DFT results

r²SCAN+rVV10 predicts that SiO2 (space group Cmcm) (spin polarization neglected) has a cell volume per atom of 14 Å³/atom. Experiment gives SiO2 (P3221) a volume of 12.56 Å³/atom (298 K, diffraction).
r²SCAN+U gives EuSrCs2Sb2 (space group P-4m2) a mean Eu spin moment together with the spin it induces in its surroundings of 6.94 μ_B.
r²SCAN+rVV10 predicts that SrSe (space group P6_3/mmc) has an average QTAIM charge of Sr of 1.50 e and an average QTAIM charge of Se of -1.50 e.
HSE predicts that KAlO2 (space group Pbca) (+1.6% biaxial strain in the (001) plane, other dimensions held) has an electron effective mass of 0.43 m₀.
r²SCAN predicts that Ba2AuCuP2 (space group P-6m2) has a calculated bandgap energy of 0.0 eV.
HISS gives InNi2Sc (space group Immm) a cell volume per atom of 15 Å³/atom.
MACE-MPA-0 (machine-learned potential) predicts that Ni2AgAl3 (space group P3m1) has a lowest zone-centre optic mode frequency (negative when imaginary) of 52.91 cm^-1.
HSE predicts that C11H14BrKN4O2Pt (space group C2/m) has a calculated smallest direct gap of 3.91 eV, a calculated Eg (with SOC) of 3.77 eV and a calculated SOC-corrected minimum direct gap of 3.81 eV.
r²SCAN predicts that Al3TmC3 (space group P6_3/mmc) (remark: has imaginary modes) has a maximum imaginary frequency in the phonon spectrum (given as negative) of -91 cm^-1 and a high-frequency edge of the phonon DOS of 849 cm^-1.
r²SCAN gives Ru7Hf4As6 (space group Im-3m) a shear modulus μ of 91.3 GPa, a Young's modulus E of 240 GPa, a Poisson's ratio (μ) of 0.31, a density of 11.7 g/cm3, a bulk modulus B of 212 GPa and an AU of 0.00.
r²SCAN gives Ru4Co3KO12 (space group Im-3) a bulk modulus B of 233 GPa.
r²SCAN predicts that Ba3InB3O9 (space group R-3) has an E_above_hull of 0.0 meV atom⁻¹, a cohesive energy of the solid of 6.12 eV/atom and a density of 5.27 g/cm3.
r²SCAN+rVV10 and r²SCAN gives SrGe3Se4 (space group Pm) a maximum thickness-shear-mode (TSM) coupling coefficient k² of 4.1 %, a maximum effective transverse piezoelectric stress constant of a clamped thin film of 0.62 C/m2 and a largest energy harvesting figure of merit e31,f²/ε of 1.7 GPa.
r²SCAN+rVV10 gives MnPb3O8 (space group R-3m) a net spin moment of 0.2 μB per atom.
r²SCAN predicts that Hf4MnN2 (space group Cmcm) has a N quadrupolar coupling constant CQ (absolute value) of 0.332 MHz and a highest nuclear quadrupole resonance frequency of nitrogen of 0.317 MHz.
r²SCAN+U predicts that GaCrSnO6 (space group P42nm) (at 600 K) has a lattice contribution to the thermal conductivity parallel to a of 3.3 W/mK, a lattice thermal conductivity along the b axis of 3.3 W/mK and a LTC along the c-axis of 3.4 W/mK.
PBEsol+DMFT gives BiFeLa3 (space group R3m) (under biaxial strain of +2% in the (0001) plane) a calculated bandgap energy of 0.0 eV.
GLLB-SC gives C4H10 (space group P2_1/c) (at a pressure of 2 GPa) (remark: doubtful) a hole effective mass mh* harmonically averaged over directions of 4.814 m₀.
r²SCAN predicts that HfMn12 (space group C2) has a resistivity–mean free path product along the worst axis of 65.3 ×10⁻¹⁶ Ω m².
r²SCAN predicts that PdRaO3 (space group P6_3/mmc) has a calculated smallest direct gap of 2.02 eV and a calculated Eg (with SOC) of 1.66 eV.
r²SCAN+rVV10 predicts that the (0001) surface of SrGa12O19 (space group P63/mmc) (remark: may be polar) has a surface formation energy of 1.6 J m⁻².
r²SCAN predicts that In3IrMg4 (space group P4/mmm) has an imaginary dielectric function ε2 (interband only) at 0.5 eV of 92, an imaginary dielectric function ε2 (interband only) at 0.75 eV of 56, an imaginary dielectric function ε2 (interband only) at 1 eV of 36, an imaginary dielectric function ε2 (interband only) at 1.25 eV of 39, an imaginary dielectric function ε2 (interband only) at 1.5 eV of 27 and an imaginary dielectric function ε2 (interband only) at 2 eV of 16.
r²SCAN shifted to the HSE06 gap gives CaMgO2 (space group Pmmn) a real part of the refractive index for E ∥ a at 589 nm of 1.81, a refractive index along the b axis at 589 nm of 1.82 and a refractive index along the c axis at 589 nm of 1.81.
r²SCAN+rVV10 predicts that KMgAs (space group P4/nmm) (at 300 K) has a Λ_median of heat-carrying phonons of 24 nm, a median vg of heat-carrying phonons of 2.5 km s⁻¹ and a median heat-carrier lifetime of 9.1 ps.